Simulation summary

We ran r²SCAN on CrNpS3 [Pnma, #62] and found that its net spin moment is 0.0 Bohr magnetons per atom.
We ran HSE06, with the vacuum from r2SCAN+rVV10 on the (001) facet of Li2PdCl6 [P-1, #2] and found that its surface ionization energy (HSE06) is 8.72 eV and its depth of the HSE06 conduction band minimum below the vacuum level is 6.24 eV.
We ran HSE06@PBE on Pb3HfSn2O9 [P4/mmm, #123] (at p = 10 GPa) and found that its calculated band gap is 3.8 eV.
We ran vdW-DF2 on TaTe2 [R-3m] and found that its softest optical mode frequency at q = 0 (negative if unstable) is 100.4 cm^-1.
We ran r2SCAN+rVV10 on RaB2S4 [C2/c] (temperature: 300) and found that its largest eigenvalue of κ_lat (r2SCAN, phonon BTE, T = 300 K) is 13.34 W m-1 K-1, its lowest directional κ_L at 300 K (r2SCAN+vdW) is 1.92 W m-1 K-1, its lattice thermal conductivity anisotropy κ_max/κ_min at 300 K (dispersion-corrected r2SCAN) is 7.0, its isotopically pure average lattice thermal conductivity at 300 K (r2SCAN, BTE) is 6.03 W m-1 K-1, its r2SCAN+vdW average phonon linewidth-to-frequency ratio at 300 K is 1.7 % and its proportion of κ_L due to wave-like phonon tunnelling at 300 K (Boltzmann equation, r2SCAN) is 2 %.
When an atomically thin sheet of Si2CO2 is calculated with HSE, the calculated widest DOS gap near the Fermi level E_F is 4.053 eV and the calculated energy gap between occupied and unoccupied states is 4.053 eV.
We ran r2SCAN+rVV10 on Sr5Bi2Te2S6 [P-3m1, #164] and found that its calculated density is 5.00 g/cm^3, its decomposition energy ΔE_d (compound minus competing phases) is 9 meV per atom and its cohesive energy is 4.32 eV/atom.
When AgBiSnSe3 [P3m1, #156] (start: HSE06) is calculated with G₀W₀@HSE06, the minimum direct G0W0 band gap (HSE06 starting point) is 0.75 eV and the E_g^dir − E_g (HSE06+G0W0) is 0.26 eV.
We ran GGA-PBEsol on AlB2-type LuB2 (remark: without LO-TO splitting) and found that its highest optical phonon frequency at Γ is 703 cm^-1.
When NbReO6 [C2, #5] is calculated with r2SCAN+rVV10, the net spin moment is 0.0 Bohr magnetons per atom.
We ran GGA-PBEsol on ordered Sn0.75Ge0.25O2 [Immm, #71] and found that its B_0 is 196 GPa.
We ran GGA-PBE on CoAgAl3 [P3m1] and found that its E_f is -0.3 eV/atom.
We ran r2SCAN+U on Cr3WO6 [R3] and found that its net spin moment is 0.0 Bohr magnetons per atom.
We ran r²SCAN on KRuP [P4/nmm, #129] and found that its E_f is -0.7 eV/atom.
We ran r2SCAN+rVV10 with independent particles and HSE06's gap, at long wavelengths on Sr3SnSe4 [R3m, #160] (gap: HSE06, wavelength: 589, thickness: 500) and found that its static refractive index in the independent-particle approximation is 2.70 and its zero-frequency birefringence at the independent-particle level is 0.016.
When ordered Cd0.5Zn0.5S [P-4m2, #115] is calculated with GGA-PBE, the V/N is 23 Å³/atom.
When Hg2CdO3 [Cmcm] is calculated with r2SCAN+rVV10, the shear modulus of elasticity is 14 GPa and the E-modulus is 39 GPa.
When the (100) surface of Ba2Ni5Ge4 [C2/m] (16.2 Å film) is calculated with GGA-PBEsol, the surface energy σ is 1.1 J/m2.
We ran VASP (PBEsol) on ZnTe with 10^19 lithium dopant atoms per cubic centimetre, synthesized at 800 °C with the anion share set to 1 and found that its log₁₀(p/cm⁻³) is 19.25, its E_A − E_V is 0.0447 eV and its dopant supersaturation is -0.536 eV.
When B2 RuAl [Pm-3m, #221] ((111) plane strained biaxially by -2.25%, remaining dimensions unchanged) is calculated with GGA-PBEsol, the e-ph resistivity at 300 K (I ∥ ab) is 5.762 uOhm cm, the ρ_ph(300 K) along c is 5.981 uOhm cm, the λ_ep is 0.349 and the mean free path l_e of conduction electrons at 300 K is 9.866 nm. In the lab, unstrained RuAl (Pm-3m) shows a resistivity of 14.3 μΩ cm (polycrystal, 300 K, van der Pauw).
We ran r²SCAN on Pb5C3Ge2 [P3m1, #156] (at p = 0.5 GPa) and found that its N(E) within ~0.2 eV of E_F is 0.204 states/eV per atom.
We ran GGA-PBEsol on Pt [Fm-3m] (at 5 GPa) and found that its N(E) within ~0.2 eV of E_F is 1.720 states/eV per atom, its mean Fermi velocity ⟨v_F⟩ is 4.484 10⁵ m/s, its direction-averaged ω_p is 9.049 eV and its ⟨ρλ⟩ (orientational average) is 3.406 10⁻¹⁶ Ω m². In the lab, Pt (Fm-3m) at ambient pressure shows a plasma energy of 5.1 eV.
We ran r2SCAN+rVV10 on CoMnS2 [P-3m1, #164] and found that its V/N is 15 Å³/atom.
We ran PBE+D3(BJ) on BiCl3 [C2/m] (on the lattice of BiBr3) and found that its ε_s is 11.
When Y6Co2Ga [Immm, #71] is calculated with r²SCAN, the V/N is 25 Å³/atom.
When CuZn2AlPo4 [Pmn21] is calculated with r²SCAN, the calculated density is 7.05 g/cm^3, the decomposition energy ΔE_d (compound minus competing phases) is 44 meV per atom and the cohesive energy is 2.61 eV/atom.
We ran GGA-PBEsol on ScCu2Al [Fm-3m, #225] and found that its calculated density is 5.729 g/cm^3, its mean NN distance is 2.656 Å, its unit-cell parameter a is 6.133 Å and its ⟨d_NN⟩ (Cu site, 8-fold coordination) is 2.656 Å. As measured, it has a = 6.199 Å.
We ran GGA-PBE on CsCl-type RuSi [Pm-3m] and found that its V/N is 13 Å³/atom.
We ran r²SCAN on Os2Ir3Be4 [I4/mmm, #139] and found that its shear modulus of elasticity is 158 GPa and its E-modulus is 400 GPa.
We ran r2SCAN with spin-orbit coupling on LiAgBi [P-6m2, #187] and found that its mean spin-splitting energy ⟨ΔE⟩ at E_F (r²SCAN) is 130 meV.
We ran HSE on KInS2 [R-3m] and found that its calculated band gap is 2.9 eV.
We ran r²SCAN on Mn6PtGe [I422, #97] and found that its E_f is -0.3 eV/atom.